Calculated properties

film of InF3 (10-14) [R-3c] on La2SiO5 (10-1) [P21/c] by r2SCAN+rVV10 -> interface separation energy 1.49 J m⁻², shortest interatomic distance across the interface 2.12 Å, interface dipole potential step ΔV 1.56 eV
potassium tin phosphide KSnP (space group No. 156) by PBEsol -> volume per atom 28.9 Å³/atom
film of ScAl3 (111) [Pm-3m] on GaAsO4 (0001) [P3121] by r2SCAN+rVV10 -> shortest interatomic distance across the interface 1.84 Å, interface dipole potential step ΔV -0.68 eV
V2O3F (space group No. 38) by r2SCAN+U shifted to the HSE06 gap -> computed absorption threshold measured from the band-gap energy 0.07 eV, E_onset (direct absorption, α = 10/μm) 2.20 eV, α at 589 nm (direct transitions only) 2.9 per μm, ideal PCE at 0.5 μm absorber thickness (direct transitions only) 20.5 %
tantalum iridium gallium antimonide Ta2Ir2GaSb (space group No. 122) by HSE06 -> computed direct gap Eg^dir 1.37 eV
C2H3N (space group No. 36) by r2SCAN+rVV10 -> volume per atom 9.4 Å³/atom; vs lab value: volume = 10.74 Å³/atom (206 K, diffraction)
UAl3 (space group Pm-3m) by r2SCAN -> net transport spin polarization along the majority-spin direction 0.00 %, smallest principal plasma frequency 4.83 eV, ωp (maximum over directions) 4.83 eV, resistivity–MFP product 13.7 10⁻¹⁶ Ω m², ρ × λ (best axis) 13.7 10⁻¹⁶ Ω m², resistivity–mean free path product along the least favorable axis 13.7 10⁻¹⁶ Ω m²
CuCrAsO6 (space group No. 102) by r2SCAN+U -> Vzz at the Cu nucleus 0.20 ×10²¹ V/m², quadrupole asymmetry parameter for copper 0.63, magnitude of CQ(Cu) 1.08 MHz, max. NQR freq. (Cu) 0.576 MHz, Vzz at the Cr nucleus -8.48 ×10²¹ V/m², quadrupole asymmetry parameter for chromium 0.15
YTiSbO6 (space group No. 163) by r2SCAN -> shortest Ti–O distance 1.97 Å, shortest Sb–O distance 1.98 Å, shortest Y–O distance 2.31 Å
strontium rhodium fluoride SrRhF5 (space group No. 14) by HSE06 -> computed Eg 3.81 eV
strontium europium vanadium oxide Sr2EuV2O8 (space group No. 166) by r2SCAN -> 2p orbital population per O atom (occupied states) 4.9, occupied O 2p band center relative to the valence band maximum -5.51 eV
lithium gold copper telluride Li2AuCuTe2 (space group No. 187) by PBEsol -> minimum optical phonon frequency ω_min at the Γ point (imaginary modes negative) -80.54 cm^-1
Zr4NbIn3 intermetallic (space group No. 140) by r2SCAN -> magnitude of CQ(Nb) 24.2 MHz, max. NQR freq. (Nb) 4.04 MHz
Ag2SnTeSe2 (space group No. 36), free holes by r2SCAN+SOC (remark: The undoped crystal's own electrons and holes change the coefficient by 10 μV/K or more up to 10¹⁸ per cm³ at 300 K, up to 10¹⁹ at 600 K and up to 10²⁰ at 900 K, and the second set's often at heavier doping and lower temperature too. Those values, of which some even have their sign reversed, hang on the gap, and on giving electrons and holes the same relaxation time. r2SCAN usually makes a gap too narrow. HSE06 gives these bands a gap of 0.63 eV) -> Seebeck coefficient at 600 K and a carrier concentration of 1e+18 cm⁻³ -110 μV/K, Seebeck coefficient at 600 K and a carrier concentration of 1e+19 cm⁻³ 264 μV/K, Seebeck coefficient at 600 K and a carrier concentration of 1e+20 cm⁻³ 220 μV/K, Seebeck coefficient at 600 K and a carrier concentration of 1e+21 cm⁻³ 96 μV/K
Y4Rh5In intermetallic (space group No. 123) by r2SCAN -> absorptive part of the interband relative permittivity at 3 eV 9.3, absorptive part of the interband relative permittivity at 5 eV 9.8
silver magnesium aluminum sulfide AgMg2AlS4 (space group No. 121), (101) surface, top layer a half-occupied layer of Ag, then S, from the bulk band edges by HSE06 -> surface electron affinity χ 3.13 eV